DFT results

[DFT (r2SCAN)] Y2VPt3Si4 [P-4m2]: second-order elastic constant C11 = 233 GPa, second-order elastic constant C12 = 96.1 GPa, second-order elastic constant C13 = 125 GPa, second-order elastic constant C33 = 233 GPa, second-order elastic constant C44 = 74.2 GPa, second-order elastic constant C66 = 62.8 GPa
[r²SCAN+rVV10] pyrochlore Mn₂In₂O₇: shear elastic modulus = 111 GPa, Young's modulus (Y) = 287 GPa
[DFT (r2SCAN)] AlInSSe2 [Cc]: highest zone-center phonon frequency of the computed cell = 492.9 1/cm, ΔE_mix vs. Cc Al₂SSe₂ and Cc In₂SSe₂ = 3.056 meV/atom
[DFT (PBEsol)] beta-NaFeO2-type MgSiN₂, under uniaxial strain of +2.4% in the [100] direction: lowest ω_opt(Γ) (< 0 if imaginary) = 206.2 1/cm, average high-frequency dielectric constant = 4.430, directionally averaged long-wavelength refractive index = 2.105
[DFT (r2SCAN)] Au₃InSb₂ [I4/mmm]: ⟨V_Bader⟩(Au) = 24.8 Å³, ⟨V_Bader⟩(In) = 19.2 Å³, ⟨V_Bader⟩(Sb) = 22.8 Å³
[HSE06 with spin–orbit coupling] defect chalcopyrite CdGa2Te4 [I-4], electrons: maximum power factor per unit relaxation time (PF/τ) for Seebeck magnitudes ≥ 100 μV/K at 300 K = 9.1 ×10¹⁰ W/(m K² s), maximum power factor per unit relaxation time (PF/τ) for Seebeck magnitudes ≥ 100 μV/K at 600 K = 38 ×10¹⁰ W/(m K² s)
[r²SCAN shifted to the HSE06 gap] BeO [P6₃/m]: static refractive index n(0) = 1.60, electronic part of the relative permittivity (εel) = 2.55, 589 nm refractive index = 1.60, long-wavelength birefringence = 0.001, Δn(589 nm) = 0.001, Abbe no. = 99 [experiment: BeO (P63mc): electronic permittivity 2.95 (square of refractive index), size of the birefringence 0.014 (single crystal); BeO (bromellite, P63mc): refractive index 1.728 (single crystal, birefringent)]
[DFT (r2SCAN)] Sc₂AuSi [Amm2]: orbital-resolved DOS at EF for Sc 3d (eV⁻¹ per Sc atom) = 0.44, orbital-resolved DOS at EF for Au 5d (eV⁻¹ per Au atom) = 0.044, orbital-resolved DOS at EF for Si 3p (eV⁻¹ per Si atom) = 0.081
[DFT (r2SCAN)] La₂Ir₄AuSn₃ [P4̄m2]: second-order elastic constant C11 = 175 GPa, second-order elastic constant C12 = 105 GPa, second-order elastic constant C13 = 125 GPa, second-order elastic constant C33 = 194 GPa, second-order elastic constant C44 = 33.0 GPa, second-order elastic constant C66 = 40.1 GPa
[r²SCAN with spin–orbit coupling] Sc₃VO₇ [C222₁]: intrinsic carrier density at 900 K = 6.4e+15 per cm³
[DFT (r2SCAN)] YRu₂RhB₂ [Cmmm]: real permittivity ε′ at 633 nm = 0.33, Im(ε) at 633 nm = 13
[DFT (r2SCAN)] Ba₃OTe₂ [P4/nmm]: E_f = -2.36 eV per atom
[hybrid DFT (HSE06)] YTiSb [P4/nmm]: computed E_gap = 0.00 eV
[DFT (r2SCAN)] Tl2PbCu(NO2)6 [Fmmm]: B/G = 2.57, longitudinal wave velocity = 3.26 km s⁻¹, speed of sound (transverse waves) = 1.65 km s⁻¹, mean sound speed = 1.85 km s⁻¹, θ_Debye = 229 K, amorphous limit of the lattice thermal conductivity = 0.63 W/m-K
[r²SCANh] NdPt2 [Fd-3m]: a-axis length = 7.739 Å [experiment: a = 7.694 Å (diffraction)]
[PBEsol+DMFT at 600 K with a fixed double counting] Mn₃Te₄ [Cmmm], double counting: fixed, bands: pbesol, kelvin: 600: magnetic-ion contribution to the states at the poorer edge of the DMFT gap (0 if there is no gap or a wide band sets it) = 0.00 %, average long-lived magnetic moment of the Mn atoms from DMFT = 3.96 μB
[r²SCAN+rVV10] C₁₈H₁₄N₄ [P1̄]: first-neighbor distance r(C–H) = 1.08 Å, first-neighbor distance r(C–N) = 1.16 Å, shortest C–C distance = 1.38 Å
[HISS] ScCuOS(112̄0) surface [R3̄m], slab thickness = 9.0 Å: computed Eg (direct) = 2.676 eV
[DFT (r2SCAN)] Sc₂HfAl₆ [P6/mmm]: Hf NQCC (absolute value) = 1870 MHz, highest Hf NQR frequency = 401 MHz, principal EFG component Vzz at the Al site = 1.79 ×10²¹ V/m², EFG asymmetry parameter η at the Al site = 0.11, Al NQCC (absolute value) = 6.35 MHz, highest Al NQR frequency = 1.90 MHz
[hybrid DFT (HSE06)] Pt₄Ni₃Sn(100) surface [I4/mmm], slab thickness = 3.9 Å: computed E_gap = 0.00 eV
[DFT (r2SCAN)] NbMo₄ [C2/m]: E_ads(H) from r2SCAN = -1.00 eV, ΔE_ads(OH) at the r²SCAN level = -2.259 eV, atomic hydrogen adsorption energy minus OH adsorption energy from the r²SCAN meta-GGA = 1.26 eV
[DFT (r2SCAN)] LaNiAlN [P4/nmm]: Ni NQCC (absolute value) = 1.39 MHz, highest Ni NQR frequency = 0.693 MHz, principal EFG component Vzz at the Al site = -3.21 ×10²¹ V/m², EFG asymmetry parameter η at the Al site = 0.00, Al NQCC (absolute value) = 11.4 MHz, highest Al NQR frequency = 3.41 MHz
[HSE06+D3] ZrSe₂Cl₂ [C2/m], two-dimensional structure, 1-layer: cleaving energy = 0.18 J m-2
[r²SCAN+U] Na₄Fe₅Ge₇O₂₄ [P1]: net magnetic moment μ = 0.00 μ_B/atom